cubic cesium oxide (space group Fm3̄m, #225) by DFT (r2SCAN) => heat of formation -1.04 eV atom⁻¹ [experimental value: Cs2O (R-3m): formation enthalpy = -345.9 kJ/mol, or -1.195 eV/atom (298 K, thermochemical tables)]
tetragonal CaCu₂Zn₉ (space group I4₁/amd, #141) by DFT (r2SCAN) => heat of formation -0.22 eV atom⁻¹
monoclinic O₇P₂V (space group C2/c, #15) by r²SCAN+U => heat of formation -2.44 eV atom⁻¹
cubic CaF₆Pu (space group Fm3̄m, #225) by DFT (r2SCAN) => heat of formation -3.94 eV atom⁻¹
orthorhombic AlK₂RbSb₂ (space group Ibam, #72) by r²SCAN+rVV10 => heat of formation -0.55 eV atom⁻¹
tetragonal C₄HfZr₄ (space group I4/m, #87) by DFT (r2SCAN) => heat of formation -0.94 eV atom⁻¹
tetragonal PbTe₃Tl₄ (space group I4/mcm, #140) by revTPSS => heat of formation -0.32 eV atom⁻¹
monoclinic BiCl₅Sn (space group P2₁/c, #14) by DFT (r2SCAN) => heat of formation -1.15 eV atom⁻¹
tetragonal Na₂OSb₂Ti₂ (space group I4/mmm, #139) by hybrid DFT (HSE06) => heat of formation -1.20 eV atom⁻¹
Ca4MgTe3S2 (space group Imm2) by PBEsol+D3 (remark: doubtful: it includes the strain energy of another functional's geometry) => heat of formation -1.68 eV atom⁻¹
orthorhombic C₁₆H₁₆CaO₅S (space group Cmc2₁, #36) by r²SCAN+rVV10 => heat of formation -0.43 eV atom⁻¹
NbVNi12In2 (space group I4/mmm) by DFT (PBEsol) => heat of formation -0.23 eV atom⁻¹
monoclinic Bi₈O₁₉Sr₈ (space group P2₁/m, #11) by r²SCANh => heat of formation -2.09 eV atom⁻¹
monoclinic AgO₅VZr (space group C2/c, #15) by DFT (r2SCAN) => heat of formation -2.52 eV atom⁻¹
cubic CaCo₄Y (space group F4̄3m, #216) by DFT (r2SCAN) => heat of formation 0.05 eV atom⁻¹
orthorhombic Ca₂NiP₂Pt (space group Pmc2₁, #26) by DFT (r2SCAN) => heat of formation -1.15 eV atom⁻¹
monoclinic CaK₂S₄Si (space group Pc, #7) by hybrid DFT (HSE06) => heat of formation -1.40 eV atom⁻¹
tetragonal O₆Sn₂Zr (space group P4₂/mnm, #136) by hybrid DFT (HSE06) => heat of formation -2.28 eV atom⁻¹
monoclinic Ca₂SrTe₃ (space group C2/m, #12), C2/m ordered phase by DFT (PBEsol) => heat of formation -1.67 eV atom⁻¹
orthorhombic Re₄SiTi₃ (space group Pmmm, #47) by hybrid DFT (HSE06) (remark: doubtful: it includes the strain energy of another functional's geometry) => heat of formation -0.46 eV atom⁻¹
tetragonal RhSnSr (space group P4/nmm, #129) by SevenNet-l3i5 (machine-learned potential) => heat of formation -0.67 eV atom⁻¹
Sc4Ir2Rh (space group R-3m) by OFR2 (remark: doubtful: it includes the strain energy of another functional's geometry) => heat of formation -0.95 eV atom⁻¹
Co3NiP2 (space group Pmc21) by DFT (r2SCAN) => heat of formation -0.45 eV atom⁻¹
trigonal AgHg₂I₆Pa (space group P3̄m1, #164) by r²SCAN+rVV10 => heat of formation -0.63 eV atom⁻¹